DFT results

With GW (G0W0 from r2SCAN), we obtain for AlO4Ta (C2/m, No. 12) a calculated bandgap energy of 6.74 eV.
With HSE06 hybrid DFT, we obtain for AlO6Sr2Ta (P4/mmm, No. 123) a calculated bandgap energy of 2.45 eV.
Calculations on LaPdMnGe2 (I-4m2) (-1% biaxial strain in the (110) plane) with GAM yield a calculated bandgap energy of 0.00 eV.
Calculations on ordered Hf0.5Zr0.5Fe2 (F-43m, No. 216) (same cell size and shape as HfFe4Pd) with HSE06 hybrid DFT yield a calculated bandgap energy of 0.00 eV.
With HSE06 hybrid DFT, we obtain for Cd2Cl6Sr (P-31m, No. 162) a calculated bandgap energy of 5.30 eV.
Calculations on BiIrMg2O8 (Cmmm, No. 65) with HSE06 hybrid DFT yield a calculated bandgap energy of 0.49 eV.
Calculations on Au3Pd7 (C2/m, No. 12) with HISS yield a calculated bandgap energy of 0.00 eV.
With HSE06+D3, we obtain for C20H16Br2 (P-1, No. 2) a calculated bandgap energy of 4.19 eV.
With DD-r2SCANH with spin-orbit coupling, we obtain for GeSeS (P21/c) a calculated bandgap energy of 3.21 eV.
In the lab, CdCr2Se4 (Fd-3m) shows an optical gap of 1.32 eV (spinel, absorption edge). With r2SCAN meta-GGA, we obtain for CdCr2Se4 spinel a calculated bandgap energy of 0.88 eV.
In experiments on unstrained AgBi2 (phase not stated), the band gap is 0 eV (a metal, no gap). With HSE06 hybrid DFT, we obtain for AgBi2 (P-3m1, No. 164) (same cell size and shape as HgBi2) (remark: doubtful: it relaxed to a cell whose proportions differ from the given one's by over 8%) a calculated bandgap energy of 0.00 eV.
Measurements on O3TiZn (R-3) find a band gap of 3.1 eV. With HSE06 hybrid DFT, we obtain for hexagonal O3TiZn a calculated bandgap energy of 4.77 eV.
Experiment gives AsSe3Tl3 (R3m) a band gap of 1.3 eV. With GLLB-SC, we obtain for AsSe3Tl3 (R3m, No. 160) a calculated bandgap energy of 1.87 eV.
With HSE06 hybrid DFT, we obtain for F6MgRbRh (Imma, No. 74) a calculated bandgap energy of 3.74 eV.
Calculations on As2F2O6Zr (P-3m1, No. 164) (same cell size and shape as ZrP2O6F2) with r2SCAN+D3(BJ) yield a calculated bandgap energy of 4.78 eV.
In the lab, Li2O (Fm-3m) shows an optical gap of 6.6 eV (optical absorption). Calculations on Li2O (P42/mnm, No. 136) with HSE06 hybrid DFT yield a calculated bandgap energy of 5.12 eV.
With r2SCAN meta-GGA, we obtain for ordered Sr2Zn0.5Mg0.5 (P4/mmm, No. 123) a calculated bandgap energy of 0.00 eV.
In the lab, unstrained TeZn (F-43m) shows a band gap of 2.26 eV (298 K). With RS-DDH, we obtain for TeZn (F-43m, No. 216) ([110] axis strained uniaxially by +2.4%) a calculated bandgap energy of 1.91 eV.
With r2SCAN meta-GGA, we obtain for GeVZr (I4/mmm, No. 139) a calculated bandgap energy of 0.00 eV.
With r2SCAN-L, we obtain for Zr4In2AlGa (Cmmm) (+2% biaxial strain in the (001) plane, other dimensions held) a calculated bandgap energy of 0.00 eV.
With r2SCAN+SOC, we obtain for In2Ir2La (I4/mmm, No. 139) a calculated bandgap energy of 0.00 eV.
Calculations on Au3CuMg2Y2 (I4mm, No. 107) with r2SCAN meta-GGA yield a calculated bandgap energy of 0.00 eV.
Calculations on MnFeHfSn2 (I-4m2) with HSE06 hybrid DFT yield a calculated bandgap energy of 0.00 eV.
Calculations on a random alloy of Sc1.875Al0.125Te3 (Fddd, No. 70) with HSE06 hybrid DFT yield a calculated bandgap energy of 0.68 eV.